Computed values

Q: What does r2SCAN+D3(BJ) give for HfZrSnSe6 in P312, trigonal?
A: The lowest optical phonon at the zone centre (negative if imaginary) is 43.22 cm⁻¹.

In experiments on KN3 (I4/mcm), the volume is 16.62 Å³/atom (diffraction).
Q: What does PBEsol give for KN3 in P4/mmm, tetragonal?
A: The volume is 17.0 Å³ per atom.

Task: estimate the HSE06+D3 result for C5H10N10O2 in P-1, triclinic (under 2 GPa).
Answer: calculated smallest direct gap 4.594 eV

Task: estimate the r2SCAN result for La6In2Ga in P-62m, hexagonal.
Answer: quadrupole coupling size (Ga) 12.1 MHz and highest NQR line (Ga) 6.04 MHz

Q: What does r2SCAN+rVV10 give for the (10-2) face of C6H6O4 in P2_1/m, monoclinic (top layer a half layer of H, then H (out of CH), C (out of C2O), O (out of H2O), O (out of C2H2O), C2H2 (out of C2H2O), 2 H (out of H2O), CO (out of C2O), C (out of CH), CO, a half layer of H and CO, from the bulk band edges)?
A: The surface ionization energy is 7.05 eV.

Task: estimate the r2SCAN result for Er4Si2O7S3 in I4_1/amd, tetragonal.
Answer: electron density of states mass 1.4 m_e, effective density of conduction states at 300 K 4.1e+19 per cm³, distance to the next conduction band 0.22 eV, hole mass 1.8 m_e, hole density of states mass 1.4 m_e and effective density of valence states at 300 K 4.4e+19 per cm³

Task: estimate the r2SCAN result for Y2PtGe3 in Fmmm, orthorhombic.
Answer: absorption of a small sphere in water (400 to 700 nm) 13 μm²/μm³ and absorption of a small sphere in water (700 to 1350 nm) 5.1 μm²/μm³

Task: estimate the r2SCAN result for Lu3BiSn4O14 in R-3m, rhombohedral.
Answer: calculated least direct gap 3.76 eV and calculated band gap with spin-orbit coupling 3.54 eV

Task: estimate the r2SCAN+rVV10 result for Nb2OTe4Cl10 in P-1, triclinic.
Answer: calculated least direct gap with spin-orbit coupling 1.28 eV

Q: What does PBEsol give for BaAlSnH in P3m1 (remark: without LO-TO splitting)?
A: The top optical phonon is 1261 cm⁻¹.

Task: estimate the r2SCAN result for VW3CN3 in P3m1.
Answer: density of states within about 0.4 eV of the Fermi level 0.409 states/eV per atom

Task: estimate the r2SCAN+rVV10 result for TlNpH2Br8 in P-1, triclinic.
Answer: hole mass (at 7° from b) 7.6 m_e and hole mass (at 17° from [111]) 43 m_e

As measured, unstrained TiIr3 (Pm-3m) has a volume of 14.21 Å³/atom (diffraction).
Task: estimate the PBEsol result for L12 TiIr3 in Pm-3m, cubic ((111)-plane biaxial strain: +1%).
Answer: volume 14.3 Å³ per atom

Task: estimate the rVV10 result for a sheet of VSnPtSe6 in Cm, monoclinic (1L).
Answer: cleavage energy 0.47 J/m²

Q: What does r2SCAN+rVV10 give for RbTlSnS2 in C2/m, monoclinic?
A: The energy above hull is 75 meV/atom, the cohesive energy is 3.29 eV/atom, the density is 5.00 g/cm³ and the formation energy with spin-orbit coupling is -0.707 eV/atom.

Q: What does PET-OMat-S (machine-learned potential) give for the (110) face of Ti4MoCo3 in P4/mmm, tetragonal (4.3 Å thick)?
A: The surface energy is 1.87 J/m².

Q: What does r2SCAN give for Rh5ZnIn4 in P4/mmm, tetragonal?
A: The states at the Fermi level is 0.24 per eV per atom.

Q: What does SevenNet-l3i5 (machine-learned potential) give for Y2CrN in R-3m, rhombohedral ((0001)-plane biaxial strain: +1.5%)?
A: The energy relative to the unstrained cell is 3.186 meV/atom and the mean in-plane stress, positive in tension is 1.635 GPa.

Task: estimate the r2SCAN result for the 189Os Mössbauer spectrum of AcOs2Si2 in I4/mmm.
Answer: isomer shift against a source of ¹⁸⁹Ir (Os) 0.24 mm/s

Task: estimate the r2SCAN+rVV10 result for Rb2IrCl6 in Fm-3m, cubic.
Answer: magnetisation 0.050 T and spin polarisation at Fermi level -100 %

Task: estimate the r2SCAN+rVV10 result for FrAuNpTe3 in Cmcm, orthorhombic.
Answer: net moment 0.00 μB per atom

In experiments on CO2 (dry ice, Pa-3) at ambient pressure, the density is 1560 kg/m³.
Task: estimate the r2SCAN+rVV10 result for CO2 phase III (under 6 GPa).
Answer: lattice constant a 4.798 Å, lattice constant b 4.382 Å, lattice constant c 6.084 Å, density 2.285 g/cm³, mean distance to the nearest neighbour 1.157 Å and shortest distance from C to another atom 1.157 Å

Q: What does r2SCAN give for amorphous Ge28As31Te16Se25 (remark: a learned potential made the glass)?
A: The static dielectric constant is 16.028.

Task: estimate the r2SCAN+U result for La24Cu7MnO48 in C2/m, monoclinic (remark: the magnetic order is undecided).
Answer: largest atomic moment 3.24 μB, magnetisation 0.04 T and lead of parallel spins over the best other order 0.0 meV per magnetic atom

Task: estimate the r2SCAN result for SrVCoAs2 in I-4m2, tetragonal.
Answer: site moments (V) 1.56 μB, site moments (Co) -1.71 μB and site moments (As) -0.07 μB

Q: What does PBEsol give for Al2BP3 in I-4m2?
A: The lowest optical phonon at the zone centre (negative if imaginary) is 117.8 cm⁻¹, the mean lattice thermal conductivity at 300 K is 44.89 W/(m K), the lattice thermal conductivity across the c axis at 300 K is 48.75 W/(m K) and the mean lattice thermal conductivity at 300 K with a single isotope of each element is 45.22 W/(m K).

Task: estimate the MACE-MPA-0 (machine-learned potential) result for Ba2BiVN4 in P4mm, tetragonal.
Answer: volume 18.1 Å³ per atom

Q: What does r2SCAN+rVV10 give for C11H14O2S in P21?
A: The energy above hull is 177 meV/atom, the cohesive energy is 4.68 eV/atom and the density is 1.43 g/cm³.

Task: estimate the r2SCAN result for InGe2 in C2/m.
Answer: lowest optical phonon at the zone centre (negative if imaginary) 17.83 cm⁻¹

Task: estimate the r2SCAN result for Pd7In5 in C2/m, monoclinic.
Answer: plasma frequency 5.84 eV, rms Fermi velocity 8.26 ×10⁵ m/s, resistivity times mean free path 12.5 ×10⁻¹⁶ Ω m², lowest plasma frequency 4.95 eV, highest plasma frequency 6.72 eV and resistivity times mean free path along best axis 10.0 ×10⁻¹⁶ Ω m²

Task: estimate the r2SCAN result for Mg4NbRh5 in P4/mmm, tetragonal.
Answer: mean Bader charge (Mg) 1.58 e, mean Bader charge (Nb) 1.36 e and mean Bader charge (Rh) -1.54 e

Q: What does r2SCAN give for Pd12P5 in I4/m?
A: The permittivity at 633 nm (ε1) is -0.29 and the permittivity at 633 nm (ε2) is 19.